Calculated properties

Ni3VS4 [P-43m] by HSE06 → calculated band gap 1.38 eV
HfOS [Pnma] by HSE06 → calculated band gap 3.40 eV
BAs [P63mc] by HSE06 → calculated band gap 1.91 eV; vs measured: BAs (cubic (zinc blende), F-43m): band gap 1.82 eV (single crystal, 300 K, UV-visible absorption)
RbCdCl2Br [P4/mmm] by CAM-B3LYP → calculated band gap 5.37 eV
MgP4 [P21/c] by PBEsol+D3(BJ) → calculated band gap 0.44 eV
Ni7Cu2 [P-31m], at 12 GPa by v2-sregTM → calculated band gap 0.00 eV
Hg2Mn3S2Te3 [R3m], using the Hg2Zn3S2Te3 cell parameters by PBEsol+DMFT → calculated band gap 0.28 eV
C49 ZrSi2, at p = 9 GPa by HSE06 → calculated band gap 0.00 eV; vs measured: ZrSi2 (Cmcm) at ambient pressure: band gap 0 eV (metallic, no gap)
ordered Ba0.5Sr0.5ZnGe [P-3m1] by HSE06 → calculated band gap 0.00 eV
KMgAlCl6 [P-31c] by HSE06 → calculated band gap 6.65 eV
Cs2NaBiCl6 [Fm-3m] by r²SCAN+rVV10 → calculated band gap 4.18 eV; vs measured: optical gap 3.1 eV (powder, diffuse reflectance)
Li2H4O2BrI [Pmm2] by PBEsol → calculated band gap 3.89 eV
Ba2YNbO6 [Fm-3m], +2.4% biaxial strain in the (001) plane by PBEsol → calculated band gap 2.88 eV; vs measured: unstrained Ba2YNbO6 (Fm-3m): band gap 3.8 eV (powder, diffuse reflectance)
SrMg3Cd2 [P6/mmm] by HSE12 → calculated band gap 0.00 eV
Pt3Bi2Sb2 [P21/c] by r2SCAN → calculated band gap 0.00 eV
Cu3Si [Pm-3m] by HSE06 → calculated band gap 0.00 eV